Calculated properties

Compound & Space group & Theory & Remark & Result & measured \\
\hline
orthorhombic Li₄I₂BrCl & Pmn2₁, #31 & r2SCAN+rVV10 & - & E_above_hull 19 meV/atom; cohesive energy 3.15 eV per atom; mass density 3.07 g/cc; spin-orbit-corrected formation energy per atom -1.620 eV per atom & - \\
NiCo5O12 & P-1 & r2SCAN+U+rVV10 & - & E_above_hull 193 meV/atom; mass density 5.12 g/cc & - \\
monoclinic Y₂W₂O₇ & C2/m, #12 & r2SCAN+U & One compound that might be among its lowest competing phases, W8O21 (from the Materials Project, space group Pbam, with 116 atoms in its primitive cell), went uncalculated, so the energy above the hull may be too low & E_above_hull 52 meV/atom & - \\
monoclinic Na₅TlF₆ & C2/m, #12 & DFT-r2SCAN & - & E_above_hull 63 meV/atom; cohesive energy 3.77 eV per atom; mass density 4.31 g/cc; spin-orbit-corrected formation energy per atom -2.696 eV per atom & - \\
Tl2Cr2GeSe6 & C2/m & r2SCAN+rVV10 & - & E_above_hull 36 meV/atom; cohesive energy 3.54 eV per atom; mass density 6.46 g/cc; spin-orbit-corrected formation energy per atom -0.565 eV per atom & - \\
hexagonal lanthanum(III) oxide & - & DFT-r2SCAN & - & E_above_hull 0.0 meV/atom; cohesive energy 6.96 eV per atom; mass density 6.58 g/cc & cohesive energy 7.052 eV per atom (heats of formation), density 6.51 g/cm³ (theoretical full density) \\
monoclinic C₁₅H₁₃N₃ & P2₁, #4 & r2SCAN+rVV10 & - & E_above_hull 213 meV/atom; cohesive energy 5.14 eV per atom; mass density 1.35 g/cc & - \\
orthorhombic AgHgCl & Pmn2₁, #31 & r2SCAN+rVV10 & - & E_above_hull 57 meV/atom; cohesive energy 2.18 eV per atom; mass density 8.11 g/cc; spin-orbit-corrected formation energy per atom -0.426 eV per atom & - \\
monoclinic YB₁₂H₁₂ & C2/c, #15 & DFT-r2SCAN & - & E_above_hull 0.0 meV/atom; cohesive energy 4.55 eV per atom; mass density 1.49 g/cc & - \\
monoclinic PdV₂O₆ & C2/c, #15 & DFT-r2SCAN & - & E_above_hull 21 meV/atom; cohesive energy 5.42 eV per atom; mass density 4.03 g/cc & - \\
monoclinic Pb₂Ti₃O₈ & C2/m, #12 & r2SCAN+rVV10 & - & E_above_hull 39 meV/atom; cohesive energy 6.11 eV per atom; mass density 6.43 g/cc; spin-orbit-corrected formation energy per atom -2.697 eV per atom & - \\
CoSi3P3 & P21 & DFT-r2SCAN & - & E_above_hull 0.0 meV/atom; cohesive energy 4.45 eV per atom; mass density 3.65 g/cc & - \\
monoclinic C₁₄H₂₂ & P2₁/c, #14 & r2SCAN+rVV10 & - & E_above_hull 66 meV/atom; cohesive energy 4.56 eV per atom; mass density 1.10 g/cc & - \\
triclinic Bi₂Cu₅B₄O₁₄ & P1̄, #2 & DFT-r2SCAN & - & E_above_hull 28 meV/atom; cohesive energy 5.14 eV per atom; mass density 5.58 g/cc; spin-orbit-corrected formation energy per atom -1.568 eV per atom & - \\
rhombohedral Sr₃Ir₂O₉ & R3̄c, #167 & DFT-r2SCAN & - & E_above_hull 26 meV/atom; cohesive energy 5.09 eV per atom; mass density 7.21 g/cc; spin-orbit-corrected formation energy per atom -1.874 eV per atom & - \\
tetragonal Na₂CdCoO₄ & I4̄, #82 & r2SCAN+U & - & E_above_hull 109 meV/atom; mass density 4.52 g/cc & - \\
Ra2CdMoO6 & Fm-3m & DFT-r2SCAN & - & E_above_hull 0.0 meV/atom; cohesive energy 5.13 eV per atom; mass density 8.35 g/cc; spin-orbit-corrected formation energy per atom -2.464 eV per atom & - \\
monoclinic C₁₈H₁₅Br₂NO₂ & Pc, #7 & r2SCAN+rVV10 & - & E_above_hull 240 meV/atom; cohesive energy 5.03 eV per atom; mass density 1.76 g/cc & - \\
Pb4Zr3TiO12 & I4mm & DFT-r2SCAN & - & E_above_hull 40 meV/atom; cohesive energy 6.01 eV per atom; mass density 7.85 g/cc; spin-orbit-corrected formation energy per atom -2.590 eV per atom & - \\
monoclinic PrPm₃Sm₂N₆ & C2/m, #12 & DFT-r2SCAN & 4f levels left out & E_above_hull 5 meV/atom; mass density 7.99 g/cc & - \\
triclinic Cs₂Li₂SiO₄ & P1̄, #2 & DFT-r2SCAN & - & E_above_hull 0.0 meV/atom; cohesive energy 4.66 eV per atom; mass density 4.30 g/cc & - \\